Simulation summary

1. Ge3 S2 Se1 [P21/m]: DFT-HSE06 computed bandgap energy 0.9 eV
2. Bi1 Cs1 Rb1 [R3m]: r2SCAN+rVV10 formation energy from the elements -0.5 eV/atom
3. HfZr3Mo2Si4 [Amm2], -1% biaxial strain in the (001) plane: HSE12 computed bandgap energy 0.0 eV
4. Bi1 Fr1 Li2 [Pmmn]: r2SCAN+rVV10 E above hull 0.0 meV per atom, mass per unit volume 5.48 g cm⁻³, ΔHf (incl. SOC) -0.583 eV/atom
5. Er1 Ge2 Pt1 [Immm]: DFT-r2SCAN DOS at EF 0.26 per eV per atom
6. alpha-sodium tetrahydroaluminate: the RPA on a reaction (on r2SCAN's orbitals) reaction energy for H2 release in the random phase approximation 0.57 eV per molecule
7. Ga3AsS3 [Cm]: DFT-HSE06 computed bandgap energy 1.8 eV
8. Au1 Cs1 Mn1 Te2 [Cmme], spins up-up-down: SOGGA11 maximum site-projected spin moment 4.164 μB, ΔE vs. the calculation with initially parallel spins -162.3 meV per Mn atom
9. MgIr2In [Fm-3m]: DFT-r2SCAN modulus of elasticity in shear 91.4 GPa, Young's modulus 235 GPa, Poisson's coefficient ν 0.29, mass per unit volume 13.8 g cm⁻³, bulk modulus 185 GPa, universal anisotropy 0.46
10. TiPt6Zn5 [C2/m]: DFT-r2SCAN computed bandgap energy 0.0 eV
11. Fm-3m RbCl(100) on Fm-3m MgO(100): r2SCAN+rVV10 with HSE06 band edges valence band offset of RbCl with respect to MgO -0.89 eV, conduction band offset of RbCl with respect to MgO -1.29 eV
12. B1 Co8 P3 Pt16 [P4/mmm]: DFT-r2SCAN magnetic moment per atom 0.7 μB per atom
13. Ce2 Np2 S7 [Imm2]: DFT-r2SCAN saturation magnetization 0.38 T, P(EF) 100 %
14. Au1 I7 Sn2 [P-1]: SG4 formation energy from the elements -0.5 eV/atom
15. C9H7Br2NO2 [Cc]: r2SCAN+rVV10 E above hull 347 meV per atom, crystal binding energy relative to isolated atoms 4.84 eV/atom, mass per unit volume 2.23 g cm⁻³
16. Al3 In1 P4 [P-4m2], at 1 GPa: SCAN+rVV10 mean atomic volume 21 Å^3/atom
17. Mg2TcN3 [P-1]: DFT-HSE06 computed smallest direct gap 1.99 eV
18. Mn1 Pd5 Sn1 [P4/mmm]: DFT-r2SCAN CIELAB lightness L* 81, CIELAB red-green coordinate a* -1, b* value 0.00, chroma C* 1
19. La6MnTe2 [P-62m]: r2SCAN+rVV10 log-log slope of magnetic moment versus volume 1.83, bulk modulus 40.5 GPa
20. Al1 Si1 Te1 [R-3m]: HSE06+SOC thermopower S (undoped, T = 900 K) 135 uV/K
21. Be1 Cd1 O2 [Pna21]: DFT-r2SCAN specific heat cv at 298 K 0.453 J/g·K
22. C15H15NSe2 [P-1], P on the N site (P(N)), in equilibrium with the phases into which the crystal would decompose: r2SCAN+rVV10 with HSE06 band edges ΔHf (EF = E_VBM + Eg/2) 2.42 eV
23. G-phase Ti6Co7Al16: DFT-r2SCAN magnetic moment per atom 0.1 μB per atom
24. C11H8O3 [C2/c]: r2SCAN+rVV10 E above hull 318 meV per atom, crystal binding energy relative to isolated atoms 5.24 eV/atom, mass per unit volume 1.48 g cm⁻³
25. ZnO-In2O3-SnO2 glass (24.2 mol% In2O3 and 16.1 mol% SnO2, balance ZnO): r2SCAN+rVV10 (remark: a learned potential made the glass) average Born effective charge of In 3.25 e, average Born effective charge of O -2.12 e, average Born effective charge of Sn 3.99 e, average Born effective charge of Zn 2.14 e
26. zinc-blende ZnS [F-43m]: PET-OMat-S (machine-learned potential) mean atomic volume 20 Å^3/atom [experiment: volume 19.78 Å³/atom (diffraction)]
27. Au1 Ca1 Sr1 Zn1 [Amm2]: DFT-r2SCAN elastic constant C44 16.3 GPa, elastic constant C55 18.7 GPa, elastic constant C66 17.4 GPa
28. La1 N1 Ni2 P1 [Cmcm]: DFT-r2SCAN N(E) within ~0.2 eV of EF 0.620 states/eV per atom
29. Co1 Pt6 Rh2 Sc3 [C2/m], -2.4% biaxial strain in the (001) plane: PET-OMat-S (machine-learned potential) mean atomic volume 15 Å^3/atom
30. BaSO4 [Pnma], on the r2SCAN+D4 structure: DFT-r2SCAN high-frequency dielectric constant 2.75
31. C2 Hf2 Ti1 [C2/m]: DFT-r2SCAN reflectance (λ = 450 nm) 40 %, reflectance (λ = 550 nm) 40 %, reflectance (λ = 633 nm) 43 %, reflectance (λ = 650 nm) 44 %
32. Cu2 Mo1 O5 [C2/m]: DFT-HSE06 computed bandgap energy 3.1 eV